Computed values

Calculations on La2CuAu3 [Pmm2] with r2SCAN yield a shear modulus of 16.5 GPa, an E of 46.4 GPa, a Poisson ratio (ν) of 0.41, a mass density of 11 g/cc, an incompressibility K of 76.6 GPa and an elastic anisotropy (universal index) of 1.2. With r2SCAN, we obtain for Sr8PtSi2O14 [C2] a shear modulus of 41 GPa and an E of 107 GPa. Calculations on K2Pb(OH)6 [R-3] with r2SCAN yield a shear modulus of 15.6 GPa, an E of 41.0 GPa, a Poisson ratio (ν) of 0.32, a mass density of 3.94 g/cc, an incompressibility K of 37.2 GPa and an elastic anisotropy (universal index) of 1.4. Calculations on Hf2In5 [P4/mbm] with r2SCAN yield a shear modulus of 51.0 GPa, an E of 127 GPa, a Poisson ratio (ν) of 0.24, a mass density of 9.50 g/cc, an incompressibility K of 81.2 GPa and an elastic anisotropy (universal index) of 0.14. With r2SCAN, we obtain for HfZr5Zn4 [P4/mmm] a shear modulus of 49.9 GPa, an E of 130 GPa, a Poisson ratio (ν) of 0.30, a mass density of 7.70 g/cc, an incompressibility K of 111 GPa and an elastic anisotropy (universal index) of 1.4. With r2SCAN, we obtain for Ti2Ni3Zn [P-3m1] a shear modulus of 56 GPa and an E of 152 GPa. With r2SCAN, we obtain for Ho2CoGa8 [P4/mmm] a shear modulus of 53.6 GPa, an E of 134 GPa, a Poisson ratio (ν) of 0.25, a mass density of 8.19 g/cc, an incompressibility K of 88.1 GPa and an elastic anisotropy (universal index) of 0.06. With r2SCAN, we obtain for Th2Ru6C5 [P4/mbm] a shear modulus of 121 GPa, an E of 314 GPa, a Poisson ratio (ν) of 0.30, a mass density of 10.8 g/cc, an incompressibility K of 255 GPa and an elastic anisotropy (universal index) of 0.15. With r²SCAN+rVV10, we obtain for Mg3MoO6 [R-3] a shear modulus of 73 GPa and an E of 188 GPa. With r²SCAN+rVV10, we obtain for Hf2TaMn3 [Pbcm] a shear modulus of 78 GPa and an E of 187 GPa. With r2SCAN, we obtain for Au3Zn [Cmce] a shear modulus of 35 GPa and an E of 96 GPa. Calculations on δ-Pd2Al3 [P-3m1] with r2SCAN yield a shear modulus of 74.1 GPa, an E of 189 GPa, a Poisson ratio (ν) of 0.28, a mass density of 6.14 g/cc, an incompressibility K of 141 GPa and an elastic anisotropy (universal index) of 0.12. When it is measured, the density is 6.132 g/cm³ (X-ray). With r2SCAN, we obtain for Sc3TiAl8 [R3m] a shear modulus of 85.5 GPa, an E of 199 GPa, a Poisson ratio (ν) of 0.17, a mass density of 3.16 g/cc, an incompressibility K of 99.1 GPa and an elastic anisotropy (universal index) of 0.02. Calculations on Rb4Y2CdHfO8 [C2/m] with r²SCAN+rVV10 yield a shear modulus of 51 GPa and an E of 130 GPa. With r²SCAN+U+rVV10, we obtain for AgCr3O8 [C2/m] a shear modulus of 32 GPa and an E of 81 GPa. With r2SCAN, we obtain for Al3Ti8N7 [R-3m] a shear modulus of 165 GPa and an E of 395 GPa. With r2SCAN, we obtain for ZrTaSiBO8 [I-4m2] a shear modulus of 127 GPa and an E of 327 GPa. Calculations on chalcopyrite AgAlSe2 [I-42d] with r2SCAN yield a shear modulus of 18 GPa and an E of 48 GPa. With r2SCAN, we obtain for AgIn4Ga [I4/mcm] a shear modulus of 4.2 GPa, an E of 12.4 GPa, a Poisson ratio (ν) of 0.46, a mass density of 7.50 g/cc, an incompressibility K of 49.7 GPa and an elastic anisotropy (universal index) of 14. With r²SCAN+rVV10, we obtain for C4H5O3F3 [P-1] a shear modulus of 7.7 GPa, an E of 19.6 GPa, a Poisson ratio (ν) of 0.27, a mass density of 1.87 g/cc, an incompressibility K of 13.1 GPa and an elastic anisotropy (universal index) of 3.2. Calculations on WC-type MoN [P-6m2] with r2SCAN yield a shear modulus of 180 GPa and an E of 465 GPa. As measured, MoN (P63mc) has a shear modulus of 190 GPa (ultrasonic sound velocities). With r2SCAN, we obtain for Sr2NiIn2 [C2/m] a shear modulus of 17.2 GPa, an E of 44.8 GPa, a Poisson ratio (ν) of 0.30, a mass density of 5.37 g/cc, an incompressibility K of 37.7 GPa and an elastic anisotropy (universal index) of 0.85. Calculations on TiNbPdAu [P4mm] with r2SCAN yield a shear modulus of 72.8 GPa, an E of 192 GPa, a Poisson ratio (ν) of 0.32, a mass density of 11.1 g/cc, an incompressibility K of 179 GPa and an elastic anisotropy (universal index) of 1.1. With r2SCAN, we obtain for La2Rh4Ga3Sn [P-4m2] a shear modulus of 29.1 GPa, an E of 80.8 GPa, a Poisson ratio (ν) of 0.39, a mass density of 8.64 g/cc, an incompressibility K of 124 GPa and an elastic anisotropy (universal index) of 0.09. With r²SCAN+U, we obtain for Fe7O8 [P-1] a shear modulus of 69.1 GPa, an E of 181 GPa, a Poisson ratio (ν) of 0.31, a mass density of 5.44 g/cc, an incompressibility K of 155 GPa and an elastic anisotropy (universal index) of 0.07. Calculations on LaNi2GeSb [P4/nmm] with r2SCAN yield a shear modulus of 45 GPa. With r2SCAN, we obtain for BaAu4In2Bi [R-3m] a shear modulus of 16.2 GPa, an E of 44.7 GPa, a Poisson ratio (ν) of 0.38, a mass density of 11.1 g/cc, an incompressibility K of 59.6 GPa and an elastic anisotropy (universal index) of 3.5. With r²SCAN+rVV10, we obtain for Tl2Mg3Cl8 [R-3m] a shear modulus of 11 GPa and an E of 29 GPa. With r²SCAN+rVV10, we obtain for Cu4Mn13Al11Te32 [P-4] a shear modulus of 14 GPa and an E of 38 GPa. Calculations on Mn2GaGe [P4/mmm] with r2SCAN yield a shear modulus of 28 GPa and an E of 76 GPa. With r²SCAN+rVV10, we obtain for Al2IrO6 [P-31m] a shear modulus of 48 GPa and an E of 119 GPa. Calculations on Co3Ru [P-6m2] with r2SCAN yield a shear modulus of 112 GPa, an E of 292 GPa, a Poisson ratio (ν) of 0.30, a mass density of 9.97 g/cc, an incompressibility K of 241 GPa and an elastic anisotropy (universal index) of 0.14.